DFT results

According to r2SCAN and r2SCAN+rVV10, K2SmP2S7 (space group C2, #5) has a frequency of the highest polar LO mode of 648 cm⁻¹.

According to HSE06, Pb2Cu(BO3)2 (space group P2_1/c, #14) has a calculated smallest direct gap of 3.57 eV and a calculated band gap with SOC of 3.56 eV.

At the SCAN level, SrAlO3 (space group Pm-3m, #221) shows a density of states N(E) averaged over approximately E_F ± 0.2 eV of 0.740 states/eV per atom.

According to r2SCAN with HSE06 band edges, Si on Ge's site in alpha-PbO2-type GeO2 (space group Pbcn) has a ZPL position for electron capture by a center of charge +1 of 3.19 eV, a structural relaxation energy after a defect of charge +1 captures an electron of 1.20 eV, a mean phonon energy ħω for electron capture at q = +1 of 66 meV, a lower-bound Huang-Rhys factor for capture of an electron by the defect with charge +1 of 18.1, a configuration-coordinate crossing-point barrier for electron capture by the +1 charge state of 0.83 eV and a peak emission energy E_em for electron capture at charge +1 (if radiative) of 1.99 eV.

According to r2SCAN+rVV10, C19H14N2O3 (space group P-1, #2) has an E_hull of 209 meV per atom, an atomization energy per atom of 5.33 eV per atom and a ρ_calc of 1.51 g cm⁻³.

According to r2SCAN, Y2MgRh4Sn3 (space group P-4m2, #115) has a ΔH_f of -0.71 eV per atom.

According to Eliashberg theory (on r2SCAN's linear response, with PBEsol's spin-orbit correction), Sc5Bi4Se (space group I4/mmm, #139) has a γ (r2SCAN, with SOC correction if any) of 10.83 mJ/(mol K²), a T_c (anisotropic Eliashberg, r2SCAN, any SOC correction included) of 7.5 K, an electron-phonon coupling constant λ of 0.42, a clean-limit London penetration depth (r2SCAN, with any spin-orbit correction) of 96 nm, a λ⟨ω²⟩ (r2SCAN, with any SOC correction) of 74 meV² and a logarithmic average phonon frequency ω_log in r2SCAN, including any spin-orbit correction of 10.3 meV.

At the r2SCAN+rVV10 level, the (101) surface plane of HgIn6Te4 (space group P-1, #2) shows a surface formation energy of 0.43 J m-2.

According to r2SCAN, LaRhZn (space group Pnma, #62) has an average volume per atom of 20.5 Å³/atom.

According to r2SCAN, Hf2Pd2GaSb (space group I-42d) has a root-mean-square displacement of antimony along the c axis at 298 K of 0.069 Å and a u_rms of Sb perpendicular to c at 298 K of 0.067 Å.

According to revPBE, Heusler Rh2CuSn (space group Fm-3m, #225) has an average volume per atom of 15.2 Å³/atom. Experiment gives it a volume of 14.51 Å³/atom (diffraction).

At the HSE06 level, AgCoP (space group F-43m, #216) shows an average volume per atom of 16.2 Å³/atom.

According to r2SCAN+rVV10, Ge2S3F2 (space group P2_1/c, #14) has a net magnetic moment μ of 0.00 μ_B/atom.

According to r2SCAN+rVV10, KBr4 (space group P-1, #2) has a distance between nearest bromine atoms of 2.45 Å and a nearest-neighbour bond length d(K–Br) of 3.24 Å.

According to r2SCAN, Prussian blue analogue CdPd(CN)6 has a mean net atomic charge of Cd from Bader analysis of 1.45 e, a mean net atomic charge of Pd from Bader analysis of 1.01 e, a mean net atomic charge of C from Bader analysis of 0.95 e and a mean net atomic charge of N from Bader analysis of -1.36 e.

According to optB88-vdW, Ba2TiO4 (space group P21/c) has a calculated widest DOS gap near the Fermi level E_F of 4.321 eV and a calculated highest occupied to lowest unoccupied eigenvalue gap of 4.321 eV.